Computed values

DFT-r2SCAN gives Na5Ho4Si4O16F (#82) a nearest neighbours (Si–O) of 1.62 Å, a nearest neighbours (Ho–O) of 2.24 Å, a nearest neighbours (Na–O) of 2.32 Å and a nearest neighbours (Ho–F) of 2.48 Å.
DFT-r2SCAN gives the (10-14) surface of YSc(BO3)2 (R-3) a surface energy of 0.93 J/m2.
r2SCAN with HSE06 band edges predicts that Si on V's site in tetragonal scheelite BiVO4 (I41/a) (in the growth that favours it most) (remark: further charges may be stable) has a formation energy with Fermi level at valence band top (charge +1) of 1.37 eV and a formation energy with Fermi level at valence band top (charge -1) of 2.12 eV.
HSEsol gives C40 vanadium disilicide a volume of 12.2 Å³/atom. In experiments on it, the volume is 12.82 Å³/atom (diffraction).
r2SCAN with spin–orbit coupling predicts that Sr2Mn2O5 (Cmmm) has a magnetic anisotropy constant of 0.46 MJ/m³.
DFT-r2SCAN predicts that Fe2Ir (#63) has a unscreened plasma energy of free electrons of 5.33 eV, a least unscreened plasma energy over polarisations of 5.05 eV, a lowest plasmon of 22.95 eV, a sunlight absorbed by an opaque piece of 41 %, a daylight through a 10 nm film of 22 % and a width of hyperbolic range of 0.00 eV.
HSE06 with spin–orbit coupling gives electrons in LaGaTiO5 (C2/c) a highest power factor over relaxation time (300 K) of 19 ×10¹⁰ W/(m K² s), a highest power factor over relaxation time (600 K) of 42 ×10¹⁰ W/(m K² s) and a highest power factor over relaxation time (900 K) of 56 ×10¹⁰ W/(m K² s).
DFT (LDA) predicts that an Y4ZnC2Bi(11-20) slab (#187) (9.1 Å thick film) (remark: doubtful: it includes the strain energy of another functional's geometry) has a surface energy of 1.19 J/m2.
DFT-r2SCAN gives Y2Sc (I4/mmm) an absorption of a small sphere in water (400 to 700 nm) of 21 μm²/μm³ and an absorption of a small sphere in water (700 to 1350 nm) of 6.3 μm²/μm³.
r2SCAN+rVV10 with HSE06 band edges predicts that cubic Si(100) with an orthorhombic RuP2(101) overlayer has a valence offset (film less substrate) of -0.360 eV and a conduction offset (film less substrate) of -0.430 eV.
anisotropic Eliashberg theory in r2SCAN gives La2YMg2 (R-3m) (spin-orbit: if heavy) a superconducting temperature by anisotropic Eliashberg theory in r2SCAN, with any correction for spin-orbit coupling of 0.8 K.
DFT-r2SCAN gives Li4Ce3USe8 (#166) a sizes of spin moments (with spin-orbit coupling, Ce) of 1.03 μB, a sizes of spin moments (with spin-orbit coupling, U) of 2.48 μB and a net spin moment (with spin-orbit coupling) of 5.86 μB per formula unit.
r2SCAN with spin–orbit coupling predicts that SrWN3 (#1) (remark: The undoped crystal's own electrons and holes change the coefficient by 10 μV/K or more up to 10¹⁸ per cm³ at 900 K, and the second set's often at heavier doping and lower temperature too. Those values hang on the gap, and on giving electrons and holes the same relaxation time. r2SCAN usually makes a gap too narrow. HSE06 gives these bands a gap of 1.92 eV) has a undoped conductivity over relaxation time (best conducting, 600 K) of 0.00013 ×10¹⁸ per Ω m s, a undoped conductivity over relaxation time (best conducting, 900 K) of 0.014 ×10¹⁸ per Ω m s, a undoped conductivity over relaxation time (second, 600 K) of 6.2e-05 ×10¹⁸ per Ω m s, a undoped conductivity over relaxation time (second, 900 K) of 0.0054 ×10¹⁸ per Ω m s, a undoped conductivity over relaxation time (third, 600 K) of 3.5e-06 ×10¹⁸ per Ω m s and a undoped conductivity over relaxation time (third, 900 K) of 0.00041 ×10¹⁸ per Ω m s.
DFT-HSE06 gives O_i^0 in SrInB2O6 (#148) (simulation box of 40 atoms) a density of states within about 0.4 eV of the Fermi level of 0.334 states/eV per atom.
PBEsol+DMFT gives PdNi6Sn4 (#156) a largest lasting moment of a d shell in the paramagnet of 0.143 μB, a largest instantaneous moment of a d shell of 0.993 μB and a mass enhancement of the quasiparticles of 1.417.
r2SCAN+rVV10 predicts that Pbca PdS2(001) on P-4m2 AlInP2(112) [zincblende (110)], fit 2 has a work of separation of 0.348 J/m², a shortest distance across of 2.16 Å and an interface dipole of 0.349 eV.
DFT-r2SCAN gives C15 EuRh2 (-3.6% biaxial strain in (001), no Poisson relaxation) a density of states within about 0.2 eV of the Fermi level of 2.044 states/eV per atom, a spin polarisation near the Fermi level of 77.11 %, a largest spin moment on one atom of 6.414 μB, an energy relative to the unstrained cell of 50.90 meV/atom and a mean in-plane stress, positive in tension of -13.45 GPa.
DFT-HSE06 predicts that TlBiSTe (R3m) has a lowest optical phonon at the zone centre (negative if imaginary) of 38.47 cm⁻¹.
r2SCAN+rVV10 predicts that C14H13Cl2NO4 (P-1) has a distance to the next valence band of 0.07 eV.
DFT-r2SCAN predicts that EuPd2Cu3 (#191) has a net moment of 1.14 μB/atom.
DFT-r2SCAN gives MgTaRuRh (#216) a volume of 15.1 Å³/atom.
DFT-r2SCAN gives the (100) surface of BaPt2InSn (P21/m) (ending in Sn over Pt) an outer atoms move out from slab middle (Sn) of 0.08 Å.
r2SCAN+U gives pyrochlore Y2Mn2O7 a Curie temperature of 56 K, a mean field temperature of 89 K, a Curie Weiss temperature of 89 K, a magnon bandwidth of 21 meV, a spin wave stiffness of 30 meV Å² and an exchange stiffness of 0.59 pJ/m. When Y2Mn2O7 (Fd-3m) is measured, the Curie temperature is 15 K (pyrochlore, atypical ferromagnet, long-range order uncertain, DC susceptibility) and the Curie-Weiss temperature is 52.2 K (by magnetic susceptibility, on a powder).
DFT (LDA) predicts that Al3NAs2 (#119) (biaxially strained by +3% in the (001) plane) has an energy relative to the unstrained cell of 13.47 meV/atom and a mean in-plane stress, positive in tension of 4.167 GPa.
DFT-r2SCAN gives ordered Cs0.375Rb0.5K0.125F (#166) a distance to the next valence band of 0.00 eV.
r2SCAN+rVV10 gives FeVTe3 (#11) a shear modulus of 18 GPa and a Young's modulus of 44 GPa.
DFT-r2SCAN predicts that Ho3TaO7 (#20) has an elastic constant (C44) of 109 GPa, an elastic constant (C55) of 102 GPa and an elastic constant (C66) of 80.6 GPa.
DFT-r2SCAN predicts that V_Ta^0 (site 2 of 3) in ordered Ta1.5Nb0.5WRu (#25) (simulation box of 32 atoms) has a density of states within about 0.4 eV of the Fermi level of 0.546 states/eV per atom.
r2SCAN+rVV10 predicts that P-31m CdAs2O6(10-10) on P-6m2 InSe(0001) has a work of separation of 0.27 J/m², a shortest distance across of 3.19 Å and an interface dipole of 0.55 eV.
DFT-r2SCAN gives CoPd4Pt5 (#123) a resistivity times mean free path along worst axis of 11.1 ×10⁻¹⁶ Ω m² and a spin polarisation of current of 15 %.
PET-OMat-S (machine-learned potential) gives Al_Ga^0 (site 2 of 2) in ordered Ga1.5Al0.5NP (#38) (32-atom supercell, elemental reference states) a defect formation energy of -1.05 eV.
DFT-r2SCAN predicts that BaSF (#12) has a strongest Raman line of 162 cm-1, a strongest Raman line percent of area of 25, a strongest Raman line efficiency of 66 ×10⁻⁹ per cm per sr, a total Raman efficiency of 270 ×10⁻⁹ per cm per sr and a mean electronic permittivity of 3.57.